DFT results

[r2SCAN] Zn3NiSc4 in P4/mmm: resistivity times mean free path along worst axis = 13.0 ×10⁻¹⁶ Ω m²
[MACE-MPA-0 (machine-learned potential)] InHf2N in R-3m: energy of formation = -1.03 eV per atom
[r2SCAN] Al2MgTeS6 in C2/c: bulk modulus = 54 GPa
[r2SCAN with HSE06 band edges] MgCu2SiS4 in Pmn21, Si_Mg center (remark: further charges may be stable): transition level above valence band (+2/+1) = 0.94 eV, transition level below conduction band (+2/+1) = 2.12 eV, transition level above valence band (+1/0) = 1.07 eV, transition level below conduction band (+1/0) = 1.99 eV, transition level above valence band (0/-2) = 2.55 eV, transition level below conduction band (0/-2) = 0.52 eV
[B3PW91] spinel Al2ZnSe4: volume = 21.3 Å³ per atom [experiment: Al2ZnSe4 (I-4): volume = 23.58 Å³/atom (diffraction)]
[r2SCAN+rVV10] rhombohedral YOF(0001)/cubic CaO(100): work of separation = 0.720 J/m², shortest distance across = 2.30 Å, interface dipole = 0.555 eV
[vdW-DF3-opt2] HfGeTe, (100) slab, thickness ≈ 10 Å, Pb substituted for the outermost Ge: work function = 4.43 eV
[r2SCAN] PdCuSe3 in P21/m: field gradient Vzz (Cu) = -1.74 ×10²¹ V/m², field gradient's asymmetry (Cu) = 0.68, quadrupole coupling size (Cu) = 9.23 MHz, highest NQR line (Cu) = 4.96 MHz
[r2SCAN+rVV10 shifted to the HSE06 gap] OsKCsBr6 in C2: computed onset above band gap = 0.02 eV, onset of direct absorption at 10 per μm = 2.47 eV, direct absorption at 589 nm = 0.38 per μm, efficiency of an ideal solar cell 0.5 μm thick by direct absorption = 13.8 %
[HSE06 on a learned potential's paths] In2BaP2 in P21/m, barium vacancy diffusion, ion charge: 2, path: the easiest: migration barrier = 1.17 eV
[HSE06 with spin–orbit coupling] InS in I4/mmm: undoped conductivity over relaxation time (300 K) = 1.6e-05 ×10¹⁸ per Ω m s, undoped conductivity over relaxation time (600 K) = 0.020 ×10¹⁸ per Ω m s, undoped conductivity over relaxation time (900 K) = 0.28 ×10¹⁸ per Ω m s
[r2SCAN with HSE06 band edges] BaP8 in P-1, As_P center, 2i site, fractional coordinates 0.1, 0.38, 0.67, growth regime where this defect forms most readily: formation energy with Fermi level at valence band top (charge +2) = 1.03 eV, formation energy with Fermi level at valence band top (charge +1) = 0.39 eV, formation energy with Fermi level at valence band top (charge 0) = 0.06 eV